* amorphous W0.59Fe0.41: r2SCAN meta-GGA (remark: a learned potential made the glass) ρ 15.223 g/cm3, average coordination number 12.703, mean bond length 2.751 angstrom, energy of formation from the elements 0.371 eV atom⁻¹
* tetragonal K3Rb2AuO2Te (space group P-4m2): HSE06 hybrid DFT mass density 3.733 g/cm3, average nearest-neighbor distance ⟨dNN⟩ 2.606 angstrom, a 5.563 angstrom, unit-cell parameter c 9.269 angstrom, average bond length from K to its 2 closest atoms 2.741 angstrom, average bond length from Rb to its 2 closest atoms 2.788 angstrom
* amorphous silicon yttrium oxynitride (Y/(Si+Y) = 0.28, N/(N+O) = 0.54): r²SCAN+rVV10 (remark: a learned potential made the glass) ρ 3.693 g/cm3, Young's modulus (Y) 156.059 GPa, mean number of nearest neighbours around a cation 4.732, mean bond length 1.969 angstrom, energy of formation from the elements -2.161 eV atom⁻¹
* amorphous B0.67Si0.23La0.1O1.62: r²SCAN+rVV10 (remark: a learned potential made the glass) ρ 2.602 g/cm3, Young's modulus (Y) 40.394 GPa, mean number of nearest neighbours around a cation 3.709, mean bond length 1.667 angstrom, energy of formation from the elements -2.761 eV atom⁻¹
* amorphous Ge0.31Si0.22Te0.3Se0.17: r²SCAN+rVV10 (remark: a learned potential made the glass) ρ 4.49 g/cm3
* amorphous Sn0.09Ge0.3Te0.61: r²SCAN+rVV10 (remark: a learned potential made the glass) ρ 5.618 g/cm3, Young's modulus (Y) 24.553 GPa, average coordination number 2.810, mean bond length 2.774 angstrom, energy of formation from the elements 0.014 eV atom⁻¹
* hexagonal Ba2CuAu (space group P63/mmc): r2SCAN meta-GGA mass density 5.798 g/cm3, average nearest-neighbor distance ⟨dNN⟩ 3.018 angstrom, a 4.619 angstrom, unit-cell parameter c 16.59 angstrom, average bond length from Cu to its 3 closest atoms 2.667 angstrom, average bond length from Au to its 3 closest atoms 2.667 angstrom
* orthorhombic ErMnSi (space group Pnma): r2SCAN meta-GGA mass density 7.49 g/cm3, formation energy with respect to competing phases -8 meV per atom, density of states at the Fermi energy 0.76 per eV per atom
* monoclinic Sr2Cu2US5 (space group C2/m): r2SCAN meta-GGA mass density 5.34 g/cm3
* orthorhombic BaSnGe (space group Pnma): r2SCAN meta-GGA mass density 5.38 g/cm3, cohesive energy of the solid 3.68 eV atom⁻¹
* cubic Co7Al (space group Fm-3m): r2SCAN meta-GGA mass density 8.23 g/cm3, cohesive energy of the solid 4.63 eV atom⁻¹, density of states at the Fermi energy 0.71 per eV per atom
* amorphous Hf71La23Al6 oxynitride with 36% N: r²SCAN+rVV10 (remark: a learned potential made the glass) ρ 8.548 g/cm3, Young's modulus (Y) 131.696 GPa, mean number of nearest neighbours around a cation 5.919, mean bond length 2.218 angstrom, energy of formation from the elements -2.950 eV atom⁻¹
* 14H-silicon carbide: r2SCAN meta-GGA mass density 3.22 g/cm3, formation energy with respect to competing phases -300 meV per atom, cohesive energy of the solid 6.44 eV atom⁻¹ [lab value: SiC (F-43m): cohesive energy 6.48 eV per atom (with the zero-point energy taken out); SiC (phase not stated): density 3.2 g/cm³ (fibre)]
* orthorhombic W2AlB2 (space group Cmmm): r2SCAN meta-GGA mass density 12.48 g/cm3, cohesive energy of the solid 6.68 eV atom⁻¹, density of states at the Fermi energy 0.31 per eV per atom
* Li2CaPH (space group Cmcm): r2SCAN meta-GGA mass density 1.917 g/cm3, average nearest-neighbor distance ⟨dNN⟩ 2.132 angstrom, a 3.977 angstrom, lattice parameter b 10.40 angstrom, unit-cell parameter c 7.197 angstrom, average bond length from Ca to its 17 closest atoms 3.094 angstrom
* rhombohedral LaAlAs2O6 (space group R-3): DFT (PBEsol) mass density 5.485 g/cm3, average nearest-neighbor distance ⟨dNN⟩ 1.891 angstrom, a 5.246 angstrom, unit-cell parameter c 15.69 angstrom, mean bond length between the As site and its 3 nearest neighbours 1.790 angstrom
* monoclinic MnSi2P4 (space group Cm): DFT (PBEsol) mass density 3.64 g/cm3, formation energy with respect to competing phases 82 meV per atom, density of states at the Fermi energy 0.35 per eV per atom
* rhombohedral Ir2Cu3 (space group R-3m): r2SCAN meta-GGA mass density 14.84 g/cm3, formation energy with respect to competing phases 52 meV per atom, cohesive energy of the solid 5.13 eV atom⁻¹, density of states at the Fermi energy 0.61 per eV per atom
* trigonal Ge2Sb2Se5 (space group P-3m1), P-3m1 order with 14% unlike pairs: r²SCAN+rVV10 mass density 5.704 g/cm3, average nearest-neighbor distance ⟨dNN⟩ 2.730 angstrom, a 3.951 angstrom, unit-cell parameter c 33.75 angstrom
* amorphous Fe0.46Co0.35Hf0.1Zr0.09: r2SCAN meta-GGA (remark: a learned potential made the glass; some cells are partly ordered) ρ 8.95 g/cm3
* YAl2Si2 (space group P-3m1): r2SCAN meta-GGA mass density 3.30 g/cm3, formation energy with respect to competing phases -12 meV per atom, cohesive energy of the solid 4.54 eV atom⁻¹, density of states at the Fermi energy 0.31 per eV per atom
* delafossite YCuO2 (space group R-3m): r2SCAN meta-GGA mass density 5.00 g/cm3, formation energy with respect to competing phases 21 meV per atom, cohesive energy of the solid 6.02 eV atom⁻¹
* cubic YAuPd4 (space group F-43m): DFT (PBEsol) mass density 11.64 g/cm3, average nearest-neighbor distance ⟨dNN⟩ 2.763 angstrom, a 7.405 angstrom, mean bond length between the Y site and its 16 nearest neighbours 3.105 angstrom
* Sc2Ti3C4 (space group C2/m): r2SCAN meta-GGA mass density 4.21 g/cm3, formation energy with respect to competing phases 42 meV per atom, cohesive energy of the solid 6.65 eV atom⁻¹, density of states at the Fermi energy 0.37 per eV per atom
* hexagonal GdZnTl (space group P63/mmc): r2SCAN meta-GGA mass density 10.2 g/cm3
* cubic Sc6Ni8Ru8Si7 (space group Fm-3m): r2SCAN meta-GGA mass density 7.30 g/cm3, formation energy with respect to competing phases 8 meV per atom, cohesive energy of the solid 5.70 eV atom⁻¹, density of states at the Fermi energy 0.51 per eV per atom
* triclinic Y3HfSn8 (space group P-1): r2SCAN meta-GGA mass density 7.63 g/cm3, formation energy with respect to competing phases 15 meV per atom, cohesive energy of the solid 4.26 eV atom⁻¹, density of states at the Fermi energy 0.37 per eV per atom
* Cr23C6-type Co23B6: r2SCAN meta-GGA mass density 8.48 g/cm3, cohesive energy of the solid 5.09 eV atom⁻¹, density of states at the Fermi energy 0.76 per eV per atom
* WC-type osmium monoboride: r2SCAN meta-GGA mass density 16.18 g/cm3, formation energy with respect to competing phases -16 meV per atom, cohesive energy of the solid 7.42 eV atom⁻¹, density of states at the Fermi energy 0.24 per eV per atom
* orthorhombic SrNpO4 (space group Cmmm): r2SCAN meta-GGA mass density 6.66 g/cm3, formation energy with respect to competing phases 99 meV per atom, cohesive energy of the solid 6.10 eV atom⁻¹
* tetragonal Fe7Zn (space group I4/mmm): r2SCAN meta-GGA mass density 7.97 g/cm3
* monoclinic CoRh3Pt2 (space group C2/m): r2SCAN meta-GGA mass density 15 g/cm3